Crystal	Symmetry	lab value	Functional	Result
L11 silver antimony ditelluride (AgSbTe2)	-	AgSbTe2 (Fm-3m): Grüneisen parameter = 2 (approximate value), standard entropy = 204.6 J/(mol K) (298 K, EMF); AgSbTe2 (disordered rock salt, Fm-3m): heat capacity = 105 J/(mol K) (ceramic, 295 K, differential scanning calorimetry)	PET-OMAD-S (machine-learned potential)	softest optical mode frequency at q = 0 (negative if unstable) 76.31 cm-1; average linear thermal expansion coefficient at 300 K 26.99 ×10⁻⁶ K⁻¹; overall Grueneisen parameter (T = 300 K) 2.866; C_p at 300 K 105.16 J/(mol K); entropy at 298.15 K 197.80 J/(mol K)
rock salt strontium monosulfide (SrS)	#225	linear thermal expansion coefficient = 14 10⁻⁶/K (rock salt, 298 K), heat capacity = 48.7 J/(mol K) (298.15 K, evaluated compilation), standard entropy = 17 cal/(mol K)	PET-OMAD-S (machine-learned potential)	average linear thermal expansion coefficient at 300 K 14.30 ×10⁻⁶ K⁻¹; overall Grueneisen parameter (T = 300 K) 1.498; C_p at 300 K 48.26 J/(mol K); entropy at 298.15 K 69.02 J/(mol K)